Simulation summary

monoclinic C₁₃H₁₂ClNO in P2₁ was studied in r²SCAN+rVV10 shifted to the HSE06 gap, where its onset of direct absorption at 1 per μm equals 2.86 eV, its calculated onset above band gap equals 0.10 eV, its onset of direct absorption at 10 per μm equals 2.93 eV, its direct absorption at 589 nm equals 0.00 per μm and its efficiency of an ideal solar cell 0.5 μm thick by direct absorption equals 5.9 %.
orthorhombic YRhC₂ in Amm2 was studied in DFT-r2SCAN, where its reflectance (450 nm) equals 36 %, its reflectance (550 nm) equals 38 %, its reflectance (633 nm) equals 41 % and its reflectance (650 nm) equals 41 %.
the interface of ZnMgSe (Zn fraction 0.1875) with MgSSe (Se fraction 0.6875) (substrate: InP(110)) was studied in HSE06+SOC, where its electron barrier from the first layer into the second equals 0.139 eV, its hole barrier from the first layer into the second equals 0.259 eV, its calculated first layer's gap equals 3.213 eV and its calculated second layer's gap equals 3.611 eV.
Within DFT-r2SCAN, Pd8Bi in I4/mmm is found to have a states at Fermi level with spin-orbit coupling of 1.00 per eV per atom.
Within the study of doping limits (r²SCAN+rVV10, against HSE06's band edges), monoclinic ordered AgAlTe₀.₅S₁.₅ in C2 is found to have a n-type doping limit below the conduction-band bottom of 1.03 eV and a p-type doping limit above the valence-band top of 0.16 eV.
Within DFT-r2SCAN, orthorhombic Y₃In₅ in Cmcm is found to have a plasma energy of 3.2 eV, a root mean square Fermi speed of 0.47 ×10⁶ m/s, a states of both spins at Fermi level of 0.45 per eV per atom, an electron phonon coupling lambda of 0.38, a transport electron phonon coupling of 0.38 and a phonon energy below which half of the transport coupling lies of 11 meV.
Within the study of adsorption in HSE06+D4 (starting from r²SCAN's structures), the (001) surface of TaNb4B6 in Amm2 (remark: on one of two sides that nearly tie) is found to have an adsorption energy of H by HSE06+D4 of -1.32 eV.
Within r²SCAN+U, AlWO4 in C2/m is found to have a strongest infrared line of 259 cm-1, a strongest infrared line's intensity of 1457 km/mol, a total infrared intensity of 7198 km/mol and a highest polar longitudinal frequency of 900 cm-1.
orthorhombic TiRhAs in Pnma was studied in r²SCAN+rVV10, where its volume equals 14.8 Å³/atom. Experimentally, TiRhAs (Pnma) has a volume of 14.88 Å³/atom (diffraction).
Within DFT-PBE, fluorite-type CoSi2 in Fm-3m is found to have a volume of 12.8 Å³/atom. Experimentally, it has a volume of 12.87 Å³/atom (diffraction).
Within DFT-r2SCAN, tetragonal La₂HfPd₉ in P4/mmm is found to have a states at Fermi level with spin-orbit coupling of 0.22 per eV per atom.
Within DFT-r2SCAN, Ba3Pt2Sn7 in Cmmm is found to have an interband ε2 (3 eV) of 13 and an interband ε2 (5 eV) of 5.7.
Within r²SCAN+rVV10, trigonal Ni₂SnBr₆ in P3̄1c is found to have an energy of formation of -0.66 eV/atom.
Within DFT-HSE06, Si on Ga's site next to a vacancy of N in wurtzite GaN in P63mc (remark: Si_Ga–v_N(+4) may not be converged) is found to have a metastable transition level above valence band (+4/+3) of 0.50 eV and a metastable transition level below conduction band (+4/+3) of 2.69 eV.
monoclinic Ca₃Th₂UN₆ in C2/m was studied in DFT-r2SCAN, where its mean Bader charge (Ca) equals 1.43 e, its mean Bader charge (Th) equals 2.24 e, its mean Bader charge (U) equals 2.26 e and its mean Bader charge (N) equals -1.84 e.
Within r²SCAN with HSE06 band edges, a N_{Se} center in monoclinic YCuSe₂ in P2/m (Wyckoff 2n, x = 0.26, y = 0.5, z = 0.17, optimum growth conditions for this defect to form) is found to have a formation energy with Fermi level at valence band top (charge 0) of 3.05 eV and a formation energy with Fermi level at valence band top (charge -1) of 3.08 eV.